Calculated properties

MnNi4Pt5 [No. 47] was studied in r2SCAN, where its energy above hull (E_hull) equals 32 meV/atom, its crystal binding energy relative to isolated atoms equals 5.26 eV/atom, its Fermi-level density of states equals 0.91 per eV per atom, its Sommerfeld parameter γ from the bare DOS at E_F equals 21.3 mJ/(mol K²), its theoretical density equals 15.63 g/cm³ and its formation enthalpy with spin-orbit coupling equals -0.225 eV/atom.
Within r2SCAN, SrOsO4 [No. 57] is found to have an energy above hull (E_hull) of 1 meV/atom, a crystal binding energy relative to isolated atoms of 5.45 eV/atom, a Fermi-level density of states of 0.21 per eV per atom, a Sommerfeld parameter γ from the bare DOS at E_F of 2.94 mJ/(mol K²), a theoretical density of 7.58 g/cm³ and a formation enthalpy with spin-orbit coupling of -1.910 eV/atom.
In experiments on RuB2 (Pmmn), the Sommerfeld coefficient is 1.65 mJ/(mol K²) (from 0.085 to 3 K, from the heat capacity, on a polycrystal). Within PBEsol+DMFT, RuB2 [Pmmn] (+0.75% shear strain between [001] and [100]) is found to have a Sommerfeld coefficient γ of 1.461 mJ/(mol K²).
Within r2SCAN, ThPtSn [F-43m] is found to have a C_V,m at 50 K of 38.1 J/(mol K), a C_V,m at 100 K of 61.5 J/(mol K), a C_V,m at 200 K of 71.1 J/(mol K), a C_V,m at 298 K of 73.2 J/(mol K), a C_V,m at 600 K of 74.4 J/(mol K) and a C_V,m at 1000 K of 74.7 J/(mol K).
SbICl2 [No. 62] was studied in r2SCAN+rVV10, quasi-harmonic to first order, at constant pressure, with the electrons' part, if any, where its constant-pressure heat capacity C_p at 300 K computed with the r2SCAN functional equals 101.2 J/(mol K).
Sc6SbSe5 [No. 12] was studied in r2SCAN, where its energy above hull (E_hull) equals 41 meV/atom, its crystal binding energy relative to isolated atoms equals 4.96 eV/atom, its Fermi-level density of states equals 0.55 per eV per atom, its Sommerfeld parameter γ from the bare DOS at E_F equals 15.6 mJ/(mol K²), its theoretical density equals 5.13 g/cm³ and its formation enthalpy with spin-orbit coupling equals -1.679 eV/atom.
Within PBEsol+DMFT, IrRh2Al4 [No. 65] is found to have a Sommerfeld coefficient γ of 6.594 mJ/(mol K²).
a-Ge28Si24As8Se40 was studied in r2SCAN+rVV10 (remark: a learned potential made the glass), where its phonon contribution to the entropy at 300 K equals 4.11 k_B per atom and its phonon zero-point energy equals 36.2 meV/atom.
Sc2Pd3In2 [No. 166] was studied in r2SCAN, where its energy above hull (E_hull) equals 66 meV/atom, its crystal binding energy relative to isolated atoms equals 4.38 eV/atom, its Fermi-level density of states equals 0.34 per eV per atom, its Sommerfeld parameter γ from the bare DOS at E_F equals 5.60 mJ/(mol K²) and its theoretical density equals 7.90 g/cm³.
TiAu3 [No. 221] was studied in PBEsol+DMFT, where its Sommerfeld coefficient γ equals 38.632 mJ/(mol K²).
Within PBEsol+DMFT, ScRh2Si2 [No. 69] is found to have a Sommerfeld coefficient γ of 5.335 mJ/(mol K²).
SrIrZn3 [P4/nmm] was studied in r2SCAN, where its energy above hull (E_hull) equals 0.0 meV/atom, its crystal binding energy relative to isolated atoms equals 3.05 eV/atom, its Fermi-level density of states equals 0.44 per eV per atom, its Sommerfeld parameter γ from the bare DOS at E_F equals 5.20 mJ/(mol K²), its theoretical density equals 7.63 g/cm³ and its formation enthalpy with spin-orbit coupling equals -0.376 eV/atom.
Within r2SCAN, Sr2ZnTaO6 [No. 14] is found to have an energy above hull (E_hull) of 69 meV/atom, a crystal binding energy relative to isolated atoms of 5.74 eV/atom, a Fermi-level density of states of 0.33 per eV per atom, a Sommerfeld parameter γ from the bare DOS at E_F of 7.7 mJ/(mol K²), a theoretical density of 6.82 g/cm³ and a formation enthalpy with spin-orbit coupling of -2.732 eV/atom.
Within r2SCAN, Y5ZrZn4 [No. 123] is found to have an energy above hull (E_hull) of 40 meV/atom, a crystal binding energy relative to isolated atoms of 3.49 eV/atom, a Fermi-level density of states of 0.91 per eV per atom, a Sommerfeld parameter γ from the bare DOS at E_F of 21.4 mJ/(mol K²) and a theoretical density of 5.57 g/cm³.
Within r2SCAN, a-Mo41W19B40 (remark: a learned potential made the glass) is found to have a DOS(E_F) of 0.46 per eV per atom and an unrenormalised electronic heat capacity coefficient of 1.3 ×10⁻⁴ k_B/K per atom.
TaWNbRu [No. 216] was studied in PET-OMAD-S (machine-learned potential), where its lowest optical-branch frequency at the BZ center (negative for an imaginary mode) equals 140.0 cm-1, its direction-averaged CLTE at 300 K equals 6.537 ppm/K, its Grüneisen parameter at 300 K equals 1.919, its heat capacity at constant pressure (300 K) equals 95.48 J/(mol K) and its S at 298.15 K equals 133.24 J/(mol K).
Within PBEsol+DMFT, IrCo3 [No. 44] is found to have a Sommerfeld coefficient γ of 44.88 mJ/(mol K²).
Within PBEsol+DMFT, LiScPdGe [No. 129] is found to have a Sommerfeld coefficient γ of 2.968 mJ/(mol K²).
Within r2SCAN, K2LiZn3F12 [R-3m] is found to have an energy above hull (E_hull) of 57 meV/atom, a crystal binding energy relative to isolated atoms of 3.34 eV/atom, a Fermi-level density of states of 0.16 per eV per atom, a Sommerfeld parameter γ from the bare DOS at E_F of 6.7 mJ/(mol K²) and a theoretical density of 3.32 g/cm³.
Within r2SCAN, Zn2NiO4 [No. 74] is found to have an energy above hull (E_hull) of 41 meV/atom, a crystal binding energy relative to isolated atoms of 4.01 eV/atom, a Fermi-level density of states of 0.28 per eV per atom, a Sommerfeld parameter γ from the bare DOS at E_F of 4.62 mJ/(mol K²) and a theoretical density of 5.95 g/cm³.
Within PBEsol+DMFT, Hf3ZrFe4 [No. 123] is found to have a Sommerfeld coefficient γ of 11.136 mJ/(mol K²).
Within r2SCAN, PdBi2 is found to have a reaction volume change ΔV/V_0 (elements → compound) of -13.1 %, a formation enthalpy of -57.9 kJ/mol, a formation energy relative to competing phases of 0.99 kJ/mol, a Young's modulus E of 53.4 GPa, a bulk elastic modulus of 57 GPa and an isotropic shear modulus G of 20 GPa.
GePH [No. 160] was studied in r2SCAN+rVV10, harmonic (remark: relaxed again to a c axis 7% longer than its try's), where its upper bound over lower bound of the lowest forbidden phonon frequency range (DFT-r2SCAN, 1 if there is none) equals 1.88, its r2SCAN zero-point vibrational energy equals 95.5 meV/atom and its entropy of lattice vibrations at 298 K at the r2SCAN level equals 65.1 J/(mol K).
MoCr2Si6 [No. 21] was studied in r2SCAN, where its C_V,m at 50 K equals 9.0 J/(mol K), its C_V,m at 100 K equals 60.3 J/(mol K), its C_V,m at 200 K equals 147.6 J/(mol K), its C_V,m at 298 K equals 183.6 J/(mol K), its C_V,m at 600 K equals 213.3 J/(mol K) and its C_V,m at 1000 K equals 220.5 J/(mol K).